fluorite-type CoSi2 (space group Fm-3m), +1% uniaxial strain along [110]
functional: GFN1-xTB (tight binding)
lowest zone-centre optic mode frequency (negative when imaginary): 297.9 cm-1

orthorhombic BrF3 (space group Cmc2_1, no. 36)
functional: HSE06 with spin-orbit coupling
fraction of the CBM spin texture along a single axis (HSE06): 92 %
HSE06 spin splitting at the conduction band minimum: 37 meV
HSE06 band-gap energy (SOC included): 4.03 eV
uniaxial share of the spin texture around the valence band maximum, calculated with HSE06: 100 %
VB-edge spin splitting Δ_v from HSE06: 2 meV
Rashba spin-orbit coupling parameter at the bottom of the conduction band in HSE06: 0.32 eV Å

rhombohedral Na3AlH6 (space group R-3, no. 148)
functional: PBEsol
calculated min. direct gap: 3.11 eV

tetragonal Na2HgO2 (space group I4/mmm, no. 139), -1.5% biaxial strain in the (001) plane
functional: PBE+D3(BJ)
mean atomic volume: 15.0 Å³ per atom
measured: unstrained Na2HgO2 (I4/mmm): volume 15.49 Å³/atom (diffraction)

cubic LaZn (space group Pm-3m, no. 221), at 2 GPa
functional: PBEsol
calculated bandgap: 0.00 eV
measured: LaZn (B2, Pm-3m) at ambient pressure: band gap 0 eV (a metal, no gap)

Rb2SnPo5 (space group I4/mcm)
functional: r2SCAN+rVV10
mass per unit volume: 7.06 g cm⁻³
atomisation energy per atom: 2.71 eV per atom

LaTaN2I2 (space group P2/m)
functional: r2SCAN+rVV10
mass per unit volume: 7.19 g cm⁻³
atomisation energy per atom: 5.54 eV per atom
N(E_F): 0.048 per eV per atom

Hf5CoIn3 (space group I4mm)
functional: r²SCAN
signed distance to the hull of all other phases (positive above): 26 meV atom⁻¹
N(E_F): 0.60 per eV per atom